Simulation summary

Compound	Space group	Case	Theory	Remark	Volume [Å³/atom]	expt.
BaAu3Sb	Cmcm	-	r2SCAN+rVV10	-	25.1	-
LaCuSi	P6_3/mmc	-	GGA-PBEsol	-	20.7	volume = 21.41 Å³/atom (diffraction)
aluminium	-	-	vdW-DF-cx	-	16.4	volume = 16.41 Å³/atom (diffraction)
B20 RuGe	-	-	vdW-DF3-opt2	-	14.4	-
V3RhPt4	Amm2	at 4 GPa	PET-OMat-S (machine-learned potential)	-	14.2	-
CaNb3O6	Immm	-	r2SCAN meta-GGA	-	12.2	-
CoNi3Ag2	P2/m	-	HSE06 hybrid DFT	doubtful: the cell isn't fully relaxed	13.9	-
Ba2UPuO6	I4/m	-	r2SCAN+U	-	17.1	-
La14InAl	P4/mmm	-	r2SCAN meta-GGA	-	34.7	-
MgCo5(P2O7)4	P-1	-	r2SCAN+U	-	12.8	-
BeInAlS4	I-4	-	GGA-PBEsol	-	20.5	-
C4H6CaN6O8P2	P21/c	-	r2SCAN+rVV10	-	11.2	-